Co1 Ga3 [#136], evaluated at temperature T = 300 K | DFT-r2SCAN (remark: metallic, and in good metals electrons carry most of the heat; the lattice part leaves out scattering by electrons, so may be too high) | carrier thermal conductivity at room temperature according to the Wiedemann–Franz law: 10 W/m·K | a-axis lattice thermal conductivity: 2.3 W/m·K | κL along b: 2.3 W/m·K | κL along c: 1.5 W/m·K
Ca2NbN3 [Cmc21], neutral H interstitial, 36-atom cell | DFT-HSE06 | calculated widest band gap in the vicinity of the Fermi level: 2.663 eV | calculated gap between the highest occupied and lowest unoccupied levels: 0.809 eV | net magnetic moment of the simulation cell (spin only): 1 μB | largest single-site spin moment (m_max): 0.193 μB
Mn11 O21 Ta4 [#165] | DFT-HSE06 | calculated minimum vertical gap between the valence and conduction bands: 4.02 eV | calculated electronic band gap Eg with SOC included: 3.76 eV
N10 Si7 Sr1 [#7] | DFT-r2SCAN | dNN(Si–N): 1.66 angstrom | dNN(Sr–N): 2.65 angstrom
Ge4 In2 Ir4 Sr1 [#121] | DFT-HSE06 | calculated VBM–CBM gap: 0.45 eV [experiment: band gap 0.25 eV (optical)]
Bi2Ge3Se6 [Cm] | r²SCAN+D4 | Wulff shape elongation: 1.06 | Wulff area fraction of the main facet family: 55 %
Cu2 Ga1 Os1 Sc4 [#166] | DFT-r2SCAN | mean interband ε″ (800–2500 nm): 32
Cu1 Fe2 Pd4 Pt1 [#65], under 12 GPa | DFT-r2SCAN (remark: without LO-TO splitting) | maximum zone-center phonon frequency (no LO-TO splitting): 272 cm-1